HgSO<sub>4</sub> (mercuric sulfate) in Pmn2<sub>1</sub> by HSE -> calculated band-gap energy 3.22 eV [observed: band gap = 4.13 eV (298 K, UV-Vis-NIR transmittance)]
CaGeO<sub>2</sub>(OH)<sub>2</sub> in Fdd2 by DD-r2SCANH with spin-orbit coupling -> calculated band-gap energy 7.69 eV
Mg<sub>3</sub>As<sub>2</sub>Cl<sub>12</sub> in P3 by HSE -> calculated band-gap energy 5.08 eV
zinc blende ZnSe in F-43m by HSE03 -> calculated band-gap energy 2.23 eV [observed: band gap = 2.7 eV (bulk)]
Rb<sub>2</sub>LiInF<sub>6</sub> in Fm-3m by DD-r2SCANH with spin-orbit coupling -> calculated band-gap energy 11.30 eV
NaVF<sub>3</sub> in P6<sub>3</sub>22 by r2SCAN+U -> calculated band-gap energy 2.82 eV
CsTaCl6 in R-3 by G0W0 with spin-orbit coupling -> calculated band-gap energy 5.13 eV
RbAuSnPo3 in P4cc by HSE -> calculated band-gap energy 1.00 eV